r²SCAN shifted to the HSE06 gap gives Zn$_{2}$AsCl in I-42d a computed offset of the absorption onset above the band gap of 0.16 eV, an E$_{onset}$ (direct absorption, α = 10/μm) of 3.39 eV, a direct absorption coefficient at 589 nm of 0.00 per μm and an ideal solar cell efficiency η (thickness L = 0.5 μm, direct absorption) of 12.8 %.
r2SCAN meta-GGA predicts that Cr$_{8}$Ga$_{4}$CN$_{3}$ in P6$_{3}$/mmc has a bulk modulus B of 143 GPa.
r2SCAN meta-GGA gives the 119Sn Mössbauer spectrum of Y$_{3}$Rh$_{4}$Sn in R-3m a δ(Sn) relative to CaSnO$_{3}$ or SnO$_{2}$ of 1.50 mm/s, a Mössbauer quadrupole splitting of tin of 0.08 mm/s, a Sn-site V$_{zz}$ of -0.93 ×10²¹ V/m² and a quadrupole asymmetry parameter for tin of 0.00.
r2SCAN meta-GGA gives LuCuSn in P6$_{3}$mc an ω$_{p}$ of 2.33 eV, an RMS Fermi velocity of 5.99 ×10⁵ m/s, a figure of merit ρ$_{0λ}$ of 57.6 ×10⁻¹⁶ Ω m², a ħω_p,min of 1.56 eV, a plasma frequency along the direction where it is highest of 2.64 eV and a product of bulk resistivity and mean free path (ρ$_{0λ}$) along the optimal axis of 46.4 ×10⁻¹⁶ Ω m².
r²SCAN shifted to the HSE06 gap predicts that K$_{6}$RhF$_{12}$ in P-1 has a computed offset of the absorption onset above the band gap of 0.25 eV, an E$_{onset}$ (direct absorption, α = 10/μm) of 3.00 eV, a direct absorption coefficient at 589 nm of 0.00 per μm and an ideal solar cell efficiency η (thickness L = 0.5 μm, direct absorption) of 7.1 %.
r2SCAN meta-GGA predicts that CrNi5Pt2 in Pbam has a cohesive energy E$_{c}$ of 4.87 eV per atom and a cohesive energy including spin-orbit coupling of 4.68 eV per atom.
r2SCAN meta-GGA predicts that LiSr2ScB4O10 in P21/c has a Li-site V$_{zz}$ of -0.053 ×10²¹ V/m², a quadrupole asymmetry parameter for lithium of 0.19, a magnitude of the Li quadrupole coupling constant of 0.052 MHz, a highest pure quadrupole resonance frequency of lithium of 0.026 MHz, a Sc-site V$_{zz}$ of -2.20 ×10²¹ V/m² and a quadrupole asymmetry parameter for scandium of 0.51.
r2SCAN meta-GGA predicts that Ni$_{15}$Al$_{4}$Ge in P4/mmm has a ΔH$_{f}$ of -0.4 eV per atom.
r²SCAN with HSE06 band edges gives promethium substituting for germanium in BeGeP$_{2}$ in I-42d (remark: 4f levels left out) a (0/+1) donor level above the valence band of 0.16 eV and a (0/+1) donor level below the conduction band of 1.46 eV.
r²SCAN+rVV10 and r²SCAN predicts that MgHg$_{2}$Cd$_{2}$Se$_{5}$ in I-4m2 (remark: signs depend on the cell's orientation) has a piezoelectric modulus d$_{15}$ of -14.7 pC/N and a piezoelectric modulus d$_{31}$ of -6.5 pC/N.
r2SCAN meta-GGA gives Ba$_{3}$MoO$_{6}$ in C2/m an electron band mass of 0.95 mₑ.
r²SCAN shifted to the HSE06 gap gives RbCrS2 in R-3m a zero-frequency electronic refractive index of 2.45, a high-frequency dielectric constant ε$_{∞}$ of 6.00, an index of refraction n for 589 nm light of 2.66, a static electronic birefringence of 0.221, a Δn(589 nm) of 0.315 and an E$_{onset}$ (direct absorption, α = 1/μm) of 2.83 eV.
r2SCAN meta-GGA gives Fe$_{7}$Pd$_{6}$ in Pbam a mean Bader atomic volume of iron of 10.9 Å3 and a mean Bader atomic volume of palladium of 16.6 Å3.
r²SCAN+U predicts that KNpO$_{2}$(NO$_{3}$)$_{3}$ in C2/c has a width of the fully spin-polarized energy window below the VBM of 0.50 eV and an absolute difference between majority- and minority-spin CBM energies of 0.52 eV.
r²SCAN+rVV10 predicts that BaTbAgTe3 in Cmcm (at 300 K) has a 50% thermal conductivity accumulation frequency of 29 cm-1 and a 90% thermal conductivity accumulation frequency of 81 cm-1.
r²SCAN shifted to the HSE06 gap predicts that SnSbF$_{5}$ in Cc has a RI at 589 nm (vibration direction 36° from a) of 1.75, a principal index of refraction at λ = 589 nm with vibration direction 47° from c of 1.82 and an index of refraction along b at a wavelength of 589 nm of 1.83.
r2SCAN meta-GGA predicts that LaYCu$_{4}$ in Immm has an ω$_{p}$ of 4.41 eV, an RMS Fermi velocity of 5.09 ×10⁵ m/s, a figure of merit ρ$_{0λ}$ of 13.9 ×10⁻¹⁶ Ω m², a ħω_p,min of 3.26 eV, a plasma frequency along the direction where it is highest of 5.07 eV and a product of bulk resistivity and mean free path (ρ$_{0λ}$) along the optimal axis of 11.2 ×10⁻¹⁶ Ω m².
r2SCAN meta-GGA gives the (11-20) facet of InAlO$_{3}$ in R3c a surface ionisation energy of 6.8 eV.
GGA-PBEsol predicts that CoCu2Ti4 in R-3m has a ΔH$_{f}$ of 0.0 eV per atom.
HSE06 hybrid DFT gives SrRh$_{2}$B$_{2}$N in I4/mmm (at 5 GPa) a volume of 12 Å3/atom.
r2SCAN meta-GGA predicts that CeAu2Ge2 in C2/m has a computed band gap E$_{g}$ of 0.0 eV.
r2SCAN meta-GGA predicts that Pd$_{7}$Cu$_{2}$Zn$_{2}$ in C2/m has an unscreened intraband plasma energy of 3.75 eV, a lowest principal unscreened plasma frequency of 3.47 eV, a plasmonic quality factor −ε$_{1}$/ε$_{2}$ at 633 nm of 0.23, a percentage of solar radiation absorbed by an opaque slab of 37 %, a VLT (10 nm film) of 22 % and a width of the hyperbolic region of 0.00 eV.
r²SCAN+rVV10 gives TiN(001) on La-terminated X1 oxyorthosilicate-type La$_{2}$SiO$_{5}$(010) an interface distance d$_{int}$ of 2.05 Å.
HSE06 hybrid DFT predicts that NaAg$_{2}$SnF$_{8}$ in P2/m has a largest sphere-integrated Ag moment magnitude of 0.31 μB and a largest sphere-integrated F moment magnitude of 0.15 μB.
r²SCAN + spin-orbit coupling gives tsumoite (BiTe) (remark: The undoped crystal's own electrons and holes change the coefficient by 10 μV/K or more up to 10²⁰ per cm³ at 300 K, up to 10²⁰ at 600 K and up to 10²⁰ at 900 K, and the second set's often at heavier doping and lower temperature too. Those values, of which some even have their sign reversed, hang on the overlap, and on giving electrons and holes the same relaxation time. r2SCAN can close a real gap. HSE06 gives these bands no gap) a thermopower S (undoped, a direction, 300 K) of 62 μV/K, a thermopower S (undoped, a direction, 600 K) of 15 μV/K and a thermopower S (undoped, a direction, 900 K) of -24 μV/K.
r²SCAN+rVV10 predicts that Hf$_{0.56}$Sc$_{0.44}$O$_{1.624}$N$_{0.104}$ glass (remark: a learned potential made the glass) has a volumetric mass density of 7.297 g/cc, an elastic modulus (E) of 155.349 GPa, an average cation coordination number of 6.186, an average nearest-neighbor bond length of 2.116 Å and a per-atom formation energy of -3.630 eV per atom.
HSE06 hybrid DFT gives Ag$_{6}$Ge$_{2}$O$_{7}$ in P2$_{1}$ (-1% uniaxial strain along [001]) a unit cell dimension a of 5.508 Å, a cell length b of 10.03 Å, a c of 16.34 Å, a ρ$_{calc}$ of 6.652 g/cc, a nearest-neighbor distance averaged over all atoms of 1.934 Å and a shortest Ge nearest-neighbour distance of 1.733 Å. When Ag6Ge2O7 (P21) is measured, a = 5.371, b = 9.983, c = 16.225 Å (crystal structure determination, on the paper's own axes).
a fit to the RPA's screening (on r²SCAN's bands) predicts that RbTh2(AsO4)3 in C2/c has an inverse range of the dielectric screening of 1.36 Å⁻¹.
r²SCAN+rVV10 and r²SCAN gives Sb$_{2}$O$_{2}$(SO$_{4}$) in P2$_{1}$2$_{1}$2 a frequency ω of the strongest infrared-active mode of 1106 cm-1, an integrated IR intensity (strongest peak) of 1351 km/mol, a total integrated IR intensity of 7779 km/mol and a highest polar longitudinal optical phonon frequency of 1187 cm-1.
r2SCAN meta-GGA predicts that NaLaZr$_{2}$O$_{6}$ in Pmc2$_{1}$ has a volume of 13 Å3/atom.
r2SCAN meta-GGA predicts that SrMnGe$_{2}$ in P2$_{1}$/m has an avg. Bader charge (Sr) of 1.38 e, an avg. Bader charge (Mn) of 0.46 e and an avg. Bader charge (Ge) of -0.92 e.
r2SCAN meta-GGA gives NbRh3 in P63/mmc a mean imaginary part of the interband dielectric function from 800 to 2500 nm of 33.